Calculated properties

When ZnCo2O4 (space group #227) is calculated with r²SCAN+U, harmonic, the ratio of upper to lower edge of the lowest phonon band gap (r2SCAN+U, 1 if no gap) is 1, the E_ZPE (r²SCAN+U) is 82.6 meV per atom and the S_vib (298 K, r2SCAN+U) is 95.2 J/(mol K).

When NaTaO3 (space group #204) is calculated with PET-MAD, harmonic (on a structure that the potential relaxed and DFT didn't), the upper-to-lower edge frequency ratio of the lowest phonon band gap (machine-learning potential, 1 if no gap) is 1.1, the EZP (ML potential) is 57.4 meV per atom, the MLIP vibrational entropy S_vib at 298 K is 118.5 J/(mol K) and the constant-volume heat capacity CV at 298 K (MLIP, harmonic approximation) is 101.0 J/(mol K).

When Ga2NP (space group #156) is calculated with PET-OMAD-S (machine-learned potential), the S_298.15 is 91.40 J/(mol K).

When Zr2Cu (space group I4/mmm) is calculated with r²SCAN, harmonic, at constant volume, the r2SCAN harmonic phonon heat capacity at 298 K is 72.0 J/(mol K).

We ran a learned potential, harmonic, on a structure that the potential relaxed and DFT didn't on CsCdP (space group Cmcm) and found that its upper-to-lower edge frequency ratio of the lowest phonon band gap (machine-learning potential, 1 if no gap) is 1.9, its EZP (ML potential) is 22.7 meV per atom and its MLIP vibrational entropy S_vib at 298 K is 141.6 J/(mol K).

When hexagonal ZnTe (space group #186) is calculated with PET-OMAD-S (machine-learned potential), the lowest ω_opt(Γ) (< 0 if imaginary) is 41.48 1/cm, the mean linear thermal expansivity at 300 K is 10.16 ×10⁻⁶ K⁻¹, the linear thermal expansion coefficient perpendicular to the c axis at 300 K is 9.593 ×10⁻⁶ K⁻¹, the linear thermal expansion coefficient parallel to the c axis at 300 K is 11.29 ×10⁻⁶ K⁻¹, the mode-averaged Grüneisen parameter at T = 300 K is 1.025 and the heat capacity at 300 K under constant pressure is 48.52 J/(mol K). Measurements on ZnTe (F-43m) find a linear thermal expansion coefficient of 8.2 10⁻⁶/K (300 K). Measurements on ZnTe (cubic, F-43m) find a linear thermal expansion coefficient of 8.4 10⁻⁶/K (single crystal) and a heat capacity of 51 J/(mol K) (300 K). Measurements on ZnTe (zincblende, F-43m) find a Grüneisen parameter of 0.07 (low-temperature limit, from thermal expansion).

When BaSn5 (space group #191) is calculated with PBEsol with the coupling to phonons, the linear specific heat coefficient is 11.26 mJ/(mol K²). Measurements on it find a Sommerfeld coefficient of 10.8 mJ/(mol K²) (roughly, down to 0.4 K, by relaxation calorimetry, on a single crystal).

When Rb2LiFeF6 (space group #225) is calculated with harmonic phonons (r²SCAN+U, with PBE+U's Born charges), the ratio of upper to lower edge of the lowest phonon band gap (r2SCAN+U, 1 if no gap) is 1.02, the E_ZPE (r²SCAN+U) is 42.7 meV per atom, the S_vib (298 K, r2SCAN+U) is 279 J/(mol K) and the phonon heat capacity at 298 K in the harmonic approximation (r2SCAN+U) is 221 J/(mol K).

When NaLi2YP2 (space group #164) is calculated with PET-OMAD, quasi-harmonic to first order, at constant pressure (on a structure that the potential relaxed and DFT didn't), the constant-pressure heat capacity at 300 K from a machine-learning potential is 136.8 J/(mol K).

We ran self-consistent phonons (a learned potential corrected by PBEsol, on DFT's structure as the potential relaxed it when warm) on LiBaBr3 (space group #63) (temperature: 300) and found that its vibrational entropy at 300 K (SCPH, PBEsol-corrected ML potential) is 221.5 J/(mol K) and its onset temperature of dynamic stability by SCPH using a PBEsol-corrected machine-learning potential is 0.0 K.

When Ba3Cu2Cd4Ge6 (space group #139) is calculated with PET-MAD, harmonic (on a structure that the potential relaxed and DFT didn't), the upper-to-lower edge frequency ratio of the lowest phonon band gap (machine-learning potential, 1 if no gap) is 1.07, the EZP (ML potential) is 19.8 meV per atom, the MLIP vibrational entropy S_vib at 298 K is 663 J/(mol K) and the constant-volume heat capacity CV at 298 K (MLIP, harmonic approximation) is 364 J/(mol K).

We ran DFT-PBEsol on CSi5 (space group #119) and found that its lowest ω_opt(Γ) (< 0 if imaginary) is 118.7 1/cm, its mean linear thermal expansivity at 300 K is 1.273 ×10⁻⁶ K⁻¹, its mode-averaged Grüneisen parameter at T = 300 K is 0.226, its heat capacity at 300 K under constant pressure is 114.00 J/(mol K) and its S_298.15 is 108.12 J/(mol K).